Simulation summary

We ran r2SCAN on Ta$_{6}$RuRh [I4/mmm, no. 139] and found that its interband ε$_{2}$ at 0.5 eV is 98, its interband ε$_{2}$ at 0.75 eV is 72, its interband ε$_{2}$ at 1 eV is 54, its interband ε$_{2}$ at 1.25 eV is 40, its interband ε$_{2}$ at 1.5 eV is 35 and its interband ε$_{2}$ at 2 eV is 22.

When hole-type charge carriers in Sr$_{2}$Ca$_{2}$Bi$_{2}$Se [I4/mmm, no. 139] is calculated with r2SCAN+SOC (remark: The undoped crystal's own electrons and holes change the coefficient by 10 μV/K or more up to 10¹⁸ per cm³ at 900 K, and the second set's often at heavier doping and lower temperature too. Those values hang on the gap, and on giving electrons and holes the same relaxation time. r2SCAN usually makes a gap too narrow. HSE06 gives these bands a gap of 0.48 eV), the maximum S²σ/τ at 300 K for abs(S) ≥ 100 μV/K is 2.4 ×10¹⁰ W/(m K² s).

We ran r2SCAN on VAl$_{8}$ [I4/mmm, no. 139] and found that its volume is 15.7 Å³ per atom.

When MgGa [P4/mmm, no. 123] is calculated with r2SCAN, the first-neighbor distance r(Mg–Ga) is 2.94 Å.

We ran r2SCAN on Y$_{2}$PSe [R-3m, no. 166] and found that its phonon cutoff energy is 40 meV.

When Zn(HSO$_{4}$)$_{2}$ [P2$_{1}$/c, no. 14] is calculated with r2SCAN, the energy above hull (E$_{hull}$) is 0.0 meV per atom, the cohesive energy of the solid is 4.05 eV/atom and the density is 2.97 g/cm^3.

When V on Te's site in Te2SO7 [Pmn21] is calculated with r2SCAN+rVV10 with HSE06 band edges (remark: further charges may be stable), the number of unpaired electrons in the +1 charge state is 0.00, the number of unpaired electrons in the 0 charge state is 1 and the number of unpaired electrons in the -1 charge state is 2.

We ran rev-vdW-DF2 on InGaS$_{3}$ [Cmc2$_{1}$, no. 36] and found that its theoretical band-gap energy is 1.52 eV. Measurements on InGaS3 (P61) find a band gap of 2.73 eV (imaging spectroscopic ellipsometry).

When the (100) surface of RbGaCr2O8 [C2/m] (ending in O over O) is calculated with r2SCAN, the out-of-plane displacement of outer oxygen atoms (positive away from the slab centre) is 0.18 Å.

When the (100) surface plane of pentahydroborite (CaB$_{2}$O(OH)$_{6}$·2H$_{2}$O) (a half layer of H termination above O, H, a half layer of H and H, from the bulk band edges) is calculated with r2SCAN+rVV10, the surface electron affinity is 0.93 eV.

When Mn$_{2}$Te$_{2}$S [R-3m, no. 166] is calculated with HSE06, the theoretical band-gap energy is 0.00 eV.

We ran r2SCAN on Pd$_{9}$SnSb$_{2}$ [P4/mmm, no. 123] and found that its 5s orbital population per Sb atom (occupied states) is 1.6, its occupied Sb 5s band center relative to the Fermi level is -10.14 eV, its 5p orbital population per Sb atom (occupied states) is 3.1 and its occupied Sb 5p band center relative to the Fermi level is -5.06 eV.

We ran r2SCAN on Ca$_{3}$Ag$_{4}$Al$_{7}$ [C2/m, no. 12] and found that its hyperbolic window width is 0.00 eV and its interband ε$_{2}$ averaged over 800–2500 nm is 49.

We ran HISS on a KLiO(001) slab [Cmce, no. 64] (t$_{film}$ = 12.8 Å) (remark: doubtful: it includes the strain energy of another functional's geometry) and found that its surface energy σ is 0.89 J/m^2.

When an ordered Hf$_{0.5}$Zr$_{1.5}$N(20-21) slab [P-3m1, no. 164] is calculated with r2SCAN, the surface energy σ is 1.62 J/m^2.

When Ba$_{2}$ZnV$_{2}$O$_{8}$ [P2$_{1}$/c, no. 14] is calculated with r2SCAN, the ratio of bulk to shear moduli (K/G) is 2.34, the longitudinal sound velocity v$_{L}$ is 4.67 km s⁻¹, the sound velocity v$_{T}$ (shear mode) is 2.44 km s⁻¹, the v$_{m}$ is 2.73 km s⁻¹, the Debye temp. is 328 K and the lower limit of lattice thermal conductivity is 0.86 W/(m K).

We ran r2SCAN on CmZnPO [R-3m, no. 166] and found that its electric field gradient V$_{zz}$ at O is -1.23 ×10²¹ V/m², its electric field gradient asymmetry η at the oxygen nucleus is 0.04, its absolute value of eQV_zz/h at the oxygen nucleus is 0.760 MHz and its max. NQR freq. (O) is 0.228 MHz.

When Ho on Na's site in Rb2NaHoF6 [I4/m] is calculated with r2SCAN with HSE06 band edges (remark: further charges may be stable; 4f levels left out), the (2+/+) thermodynamic transition level above the valence band edge is 7.55 eV, the (2+/+) thermodynamic transition level below the conduction band edge is 1.34 eV, the (+/0) thermodynamic transition level above the valence band edge is 7.96 eV and the (+/0) thermodynamic transition level below the conduction band edge is 0.93 eV.

We ran r2SCAN+rVV10 on IrOF2 [Pca21] and found that its ρλ figure of merit along the worst transport axis is 730 ×10⁻¹⁶ Ω m² and its transport spin polarization P$_{t}$ is -47 %.

When interstitial F in KBi4F13 [I-4] is calculated with HSE06, the (+/-) thermodynamic transition level above the valence band edge is 1.30 eV and the (+/-) thermodynamic transition level below the conduction band edge is 5.30 eV.

We ran r2SCAN+U on FeF$_{3}$ [P6$_{3}$22, no. 182] and found that its incompressibility is 64 GPa. In the lab, FeF3 (R-3c) shows a bulk modulus of 14 GPa (time-of-flight neutron powder diffraction to 8.28 GPa).

When ZrSiO4 [I41/amd] is calculated with r2SCAN, the density is 4.63 g/cm^3, the E$_{hull}$ (compound itself excluded from the hull) is -40 meV per atom and the cohesive energy of the solid is 7.04 eV/atom. In the lab, ZrSiO4 (I41/amd) shows a density of 4.68 g/cm³ (zircon, theoretical density).

We ran r2SCAN with HSE06 band edges on a vacancy on the H sublattice (V$_\text{H}$) in KNa$_{2}$O(OH) [I4mm, no. 107] (at the defect's most favorable μ limit) (remark: further charges may be stable) and found that its formation energy with the Fermi level at midgap is 0.14 eV.

We ran r2SCAN+rVV10 on AgMg2InTe4 [Pmn21] and found that its formation energy per atom is -0.67 eV/atom.